## ScAs (NaCl type, Fm-3m, Z = 4)
Measured results
unit-cell volume: 165.2 Å³

## BaTeO3 (P21/m, 10 atoms per cell, diffraction)
Measured results
unit-cell volume: 187.6 Å³

## Cd2H11C6N2Cl5O3 (P-1, Z = 2, 296 K, diffraction)
Measured results
unit-cell volume: 773 Å³

## Zr3Sn (Pm-3n, 8 atoms per cell, diffraction)
Measured results
unit-cell volume: 178.5 Å³